Computed values

| Compound | Space group | Functional | Mean linear thermal expansion coefficient at 300 K [10⁻⁶/K] | Mean Grüneisen parameter at 300 K | Heat capacity at constant pressure at 300 K [J/(mol K)] | Entropy at 298.15 K [J/(mol K)] | lab value |
|---|---|---|---|---|---|---|---|
| AgMg | R-3m, no. 166 | PET-OMAD-S (machine-learned potential) | 23.20 | 2.098 | 49.34 | 75.74 | AgMg (Pm-3m): heat capacity = 48.8 J/(mol K) (290 to 373 K, mean over 17-100 C); AgMg (Pm-3m): linear thermal expansion coefficient = 21 10⁻⁶/K (293 K) |
| rock-salt cesium fluoride (CsF) | - | PBE | 44.15 | 1.942 | 52.62 | 97.10 | linear thermal expansion coefficient = 31.7 10⁻⁶/K (B1, 303 to 348 K), Grüneisen parameter = 1.49 (expansion), heat capacity = 52 J/(mol K) (298 K), standard entropy = 92.8 J/(mol K) (298.15 K, evaluated compilation) |
| B1 lithium chloride (LiCl) | - | LDA | 36.08 | 1.806 | 48.04 | 54.52 | linear thermal expansion coefficient = 44 10⁻⁶/K (rocksalt, 293 K), Grüneisen parameter = 1.82, heat capacity = 47.99 J/(mol K) (298 K), standard entropy = 59.33 J/(mol K) (298.15 K) |
| cadmium selenide (CdSe) | Cmc2_1, no. 36 | PBEsol | 2.670 | 0.296 | 48.16 | 86.76 | CdSe (P63mc): linear thermal expansion coefficient = 3.8 10⁻⁶/K (300 K), heat capacity = 48.2 J/(mol K); CdSe (hexagonal, P63mc): standard entropy = 83.3 J/(mol K) (298 K) |